Ag2AuPS4 (No. 42)
functional: r2SCAN
energy above the hull (EAH): 59 meV atom⁻¹
cohesive energy of the solid: 3.22 eV/atom
ρ: 5.32 g cm⁻³
ΔH_f (incl. SOC): -0.169 eV/atom

Ba2InAsTe5 (No. 36)
functional: r2SCAN+rVV10
5p-projected electron count per Te site in the occupied bands: 4.7
Te 5p-band center vs. VBM (occupied states): -1.70 eV

Ba5Ga2Bi (No. 140)
functional: r2SCAN
calculated bandgap energy: 0.00 eV

HfGa5 (No. 65)
functional: vdW-DF3-opt2
V/N: 17.5 Å³/atom

amorphous Zn70Zr22In8 oxide
functional: r2SCAN with HSE06's shift
remark: a learned potential made the glass
n at 633 nm: 2.065

hexagonal triuranium octaoxide, initial space group Amm2
functional: r2SCAN
remark: doubtful
calculated bandgap energy: 0.00 eV
measured: U3O8 (Amm2): band gap = 1.89 eV (film, UV-vis spectroscopy)

(100)-oriented Mn5Ga2Si surface (No. 63)
functional: r2SCAN
work function Φ: 4.67 eV

HfSn2O6 (P-31m), +2.4% uniaxial strain along [0001]
functional: PET-MAD-S 1.6+D3(BJ) (machine-learned potential)
lowest q = 0 optical phonon frequency ν_opt (minus sign if imaginary): 103.2 cm^-1